First-principles data

compound	space group	expt.	theory	average volume per atom [A^3/atom]
orthorhombic BeCdSeTe	Pmm2	-	DFT-PBE	26
Ti5MoAu2	P-4m2	-	r2SCAN+rVV10	16
hexagonal CuTi4N3	P6_3/mmc	-	DFT (r2SCAN)	11
AlIn	P4/mmm	-	DFT (r2SCAN)	21
rhombohedral Ca2Pt3O8	R-3m	volume = 13.13 Å³/atom (diffraction)	DFT-PBE	14
TiSi3Ru4	Im-3m	-	DFT-PBEsol	13
InGaAsSb	Pmm2	-	PET-MAD-S 1.6 (machine-learned potential)	29
monoclinic KNb3S6	P2_1/m	-	DFT (r2SCAN)	24